Calculated properties

compound; space group; case; observed; functional; result
Te₂SeO₇; #2; -; -; G0W0 with spin-orbit coupling; theoretical band gap 5.13 eV
HfNiP; P-6m2; -; -; DFT-r2SCAN; formation energy -1.16 eV per atom
intermetallic HoCuAl₂; #166; -; -; DFT-r2SCAN; formation energy -0.50 eV per atom
AlFeP2S6; -; sheet; -; DFT-PBE; largest spin moment on one atom 2.653 μB
PtPdSe₂S₂; -; two-dimensional structure, +1.6% in-plane biaxial strain; -; DFT-PBEsol; theoretical smallest direct gap 1.300 eV
CrO (chromium(II) oxide); #131; -; -; r²SCAN+U; theoretical band gap 1.74 eV
Zr6RuPb2; P-62m; -; -; isotropic Eliashberg theory in r²SCAN; superconducting temperature by isotropic Eliashberg theory in r2SCAN 6.8 K
rutile SnO2; P42/mnm; -; a = 4.73, c = 3.18 Å (cassiterite), density 6.994 g/cm³ (rutile); DFT-PBEsol; "lattice constant a 4.773 Å; lattice constant c 3.217 Å; density 6.830 g/cm³; mean distance to the nearest neighbour 2.067 Å; shortest distance from Sn to its first shell of neighbours 2.067 Å; longest distance from Sn to its first shell of neighbours 2.073 Å"
magnesium zinc oxide (MgZnO₂); #187; +1% (0001) biaxial strain; MgZnO2 (alloy, P63mc): band gap 4.5 eV (film); HSE06@PBE; theoretical smallest direct gap 3.812 eV
nickel beryllium phosphide (Ni₅Be₄P); #12; -; -; DFT-r2SCAN; "density 6.58 g/cm³; energy above competing phases 32 meV/atom; cohesive energy 4.62 eV/atom; states at Fermi level 0.48 per eV per atom"
B₄P₄N₄Se₃; #143; -; -; DFT-r2SCAN; formation energy -0.75 eV per atom
intermetallic Y₃Au₂; #127; -; volume 25.38 Å³/atom (293 K, diffraction); DFT-r2SCAN; volume 25.3 Å³ per atom
intermetallic Ir₃Pt; #187; -; -; DFT (LDA); theoretical band gap 0.00 eV
CsTaF6; R-3; -; -; HSE06, on the structure from r²SCAN; electronic permittivity in HSE06 2.09
SrAlSiH; #156; -0.75% (0001) biaxial strain; -; DFT-PBEsol; strain normal to the (0001) plane 0.639 %
Li2Nd2Si3; Cmcm; -; -; DFT-PBE; "density 4.62 g/cm³; energy above competing phases -16 meV/atom; states at Fermi level 0.18 per eV per atom"
PbGe₂S₃; #36; -; -; vdW-DF3-opt2; net magnetic moment 0.00 μB per atom
MgZnF4; Cmmm; -; -; DFT-r2SCAN; formation energy -3.21 eV per atom
InBP₂; #156; -; -; WC; density of states within about 0.2 eV of the Fermi level 0.141 states/eV per atom
MgNH (magnesium imide); #129; -; -; r²SCAN+rVV10; net magnetic moment 0.00 μB per atom
LaNiBN; #129; -; -; phonons alone in r²SCAN, at 300 K; mean free path of electrons at 300 K in r2SCAN 4.1 nm
smithsonite (ZnCO3); R-3c; -; volume 9.39 Å³/atom (diffraction); PET-OMAD-S (machine-learned potential); volume 9.3 Å³ per atom
europium palladium silicide (EuPd₂Si₂); #139; -; -; DFT-r2SCAN; formation energy -0.85 eV per atom
pyrite-type osmium disulfide; -; -; volume 14.79 Å³/atom (diffraction); PET-OMat-S (machine-learned potential); volume 15.1 Å³ per atom
WMoS₂Te₂; #8; two-dimensional structure, 3-layer slab; -; r²SCAN+D3(BJ); cleavage energy 0.42 J/m²
defect chalcopyrite zinc thiogallate; -; -2% (001) biaxial strain; -; DFT-r2SCAN; theoretical smallest direct gap 2.968 eV
ThNi5; P6/mmm; -; volume 13.96 Å³/atom (diffraction); DFT-PBE; volume 14.1 Å³ per atom
cesium rhenium hydride (CsReH₇); #123; -; -; DFT-r2SCAN; net magnetic moment 0.00 μB per atom
Cs₂HgI₂F₂; #139; -; -; DD-r²SCANH with spin-orbit coupling; theoretical band gap 4.00 eV
Cs2In3; I4/mmm; -; Cs2In3 (I-4m2): volume 39.42 Å³/atom (diffraction); r²SCAN+rVV10; volume 39.4 Å³ per atom
manganese cobalt nickel germanide (Mn₂CoNiGe₂); #26; -; -; DFT-r2SCAN; volume 13.4 Å³ per atom
thallium lead chloride (Tl₃PbCl₅); #19; -; -; r²SCAN+rVV10; net magnetic moment 0.00 μB per atom